First-principles data

C14H8CuN8 (space group Cc, monoclinic); r2SCAN+rVV10; μ_Cu: 0.68 μB
ZnNiCrO(PO4)2 (space group Pnma, orthorhombic); HSE06; largest sphere-integrated Ni moment magnitude: 1.73 μB; largest sphere-integrated Cr moment magnitude: 1.67 μB; largest sphere-integrated O moment magnitude: 0.23 μB
LaYAgAl (space group P4mm); r²SCAN (remark: metallic, and in good metals electrons carry most of the heat); ratio of bulk modulus to shear modulus: 2.13; speed of longitudinal sound waves: 4.03 km/s; S-wave velocity V_S: 2.17 km/s; mean sound velocity v_m: 2.42 km/s; Debye temperature T_D: 244 K; κ_L,min: 0.54 W m⁻¹ K⁻¹
SrSn4(PO4)6 (space group R-3, rhombohedral); r²SCAN; α_e: 3.12; electron-polaron binding energy E_b: 172 meV; effective mass of the electron polaron: 1.1 m0; mean energy of the longitudinal polar phonons: 53 meV
Al2Se3 (aluminum selenide) (space group R-3m, rhombohedral); r2SCAN+D3(BJ); ΔE_f: -0.92 eV/atom [experiment: Al2Se3 (Cc): formation enthalpy = -566.8 kJ/mol (powder, 298 K, tabulated standard enthalpy of formation)]
CuAg12Au3 intermetallic (space group P4/mmm, tetragonal); r²SCAN; ΔE_f: -0.02 eV/atom
RbNa2TmF6 (rubidium sodium thulium fluoride) (space group R3, rhombohedral), fluorine self-interstitial (F_i), growth conditions most conducive to defect formation; r2SCAN with HSE06 band edges; charge-state +1 formation energy (E_F at the VB maximum): 0.64 eV; charge-state 0 formation energy (E_F at the VB maximum): 1.12 eV; charge-state -1 formation energy (E_F at the VB maximum): 3.43 eV
CuAg2O (copper silver oxide) (space group C2/m, monoclinic); MACE-MPA-0 (machine-learned potential); cell volume per atom: 14.1 Å³/atom
ScVAu4 intermetallic (space group P4/mmm, tetragonal); r²SCAN; bulk resistivity times mean free path along the axis where the product is largest: 60.0 ×10⁻¹⁶ Ω m²
Si3P4 (space group P31c); r2SCAN+D3(BJ)-ATM (remark: doubtful: it includes the strain energy of another functional's geometry); ΔE_f: -0.04 eV/atom
GaAlSb2 (gallium aluminum antimonide) (space group I-42d, tetragonal); r²SCAN; lattice dilation term of the bandgap temperature coefficient at room temperature: -0.01 meV/K; ΔE_g from zero-point lattice expansion: -8 meV; ΔE_g(300 K) from thermal expansion (incl. zero-point): -6 meV
SrZrO3 (space group Cmcm), electrons; r2SCAN+SOC; 600 K Seebeck coefficient when doped to 1e+18 carriers per cubic centimeter: -584 uV/K; 600 K Seebeck coefficient when doped to 1e+19 carriers per cubic centimeter: -388 uV/K; 600 K Seebeck coefficient when doped to 1e+20 carriers per cubic centimeter: -207 uV/K; 600 K Seebeck coefficient when doped to 1e+21 carriers per cubic centimeter: -96 uV/K
Co4In (space group I4/m); r²SCAN; magnetization: 1.24 T; spin polarisation at the Fermi level: -57 %
C10H9ClO3 (space group P-1); r2SCAN+rVV10; band gap pressure coefficient: -72.6 meV/GPa; computed V(dE_g/dV): 0.98 eV; computed direct-gap volume deformation potential a_V: 1.02 eV; hydrostatic bulk modulus: 13.4 GPa
Ba8As5F (space group I-4, tetragonal), valence-band holes; r2SCAN+SOC (remark: The undoped crystal's own electrons and holes change the coefficient by 10 μV/K or more up to 10¹⁸ per cm³ at 900 K, and the second set's often at heavier doping and lower temperature too. Those values hang on the gap, and on giving electrons and holes the same relaxation time. r2SCAN usually makes a gap too narrow. HSE06 gives these bands a gap of 1.40 eV); 600 K Seebeck coefficient when doped to 1e+18 carriers per cubic centimeter: 629 uV/K; 600 K Seebeck coefficient when doped to 1e+19 carriers per cubic centimeter: 431 uV/K; 600 K Seebeck coefficient when doped to 1e+20 carriers per cubic centimeter: 241 uV/K; 600 K Seebeck coefficient when doped to 1e+21 carriers per cubic centimeter: 87 uV/K
YCoGe2 (yttrium cobalt germanide) (space group Cmcm, orthorhombic); MACE-MPA-0 (machine-learned potential); bulk modulus B_0: 107 GPa
K2BaMo2O8 (space group R-3m); r²SCAN; effective mass of electrons: 4.00 m0
CsCu2SbCl6 (space group R-3); r2SCAN+rVV10 shifted to the HSE06 gap; static index of refraction (electronic only): 1.88; high-frequency dielectric constant ε_∞: 3.53; refractive index at a wavelength of 589 nm: 1.96; long-wavelength refractive-index anisotropy: 0.129; 589 nm birefringence: 0.166; Abbe's number: 13
wurtzite AlN (space group P63mc), O on N's site next to interstitial H; HSE06; total magnetization for charge state q = +2: 0 μB; total magnetization for charge state q = 0: 0 μB
Na2CdI4 (sodium cadmium iodide) (space group Cmmm, orthorhombic); r²SCAN (remark: doubtful); directionally averaged hole effective mass (harmonic mean): 1.079 m0
BaGeV2O8 (space group P-3), at 600 K; r²SCAN; heat-carrier mean free path (median): 1.4 nm; median group velocity of heat-carrying phonons: 2.4 km/s; median τ of heat-carrying phonons: 0.75 ps
Ti5Co4Ag intermetallic (space group P4/mmm, tetragonal); r²SCAN; electronic DOS at the Fermi energy: 0.60 per eV per atom
Bi3SbSe6 (space group P21/m); HSE06+SOC; undoped Seebeck coefficient at 600 K: -422 uV/K; undoped Seebeck coefficient at 900 K: -292 uV/K
Y12Co5Bi intermetallic (space group Immm, orthorhombic); r²SCAN; computed E_g: 0.00 eV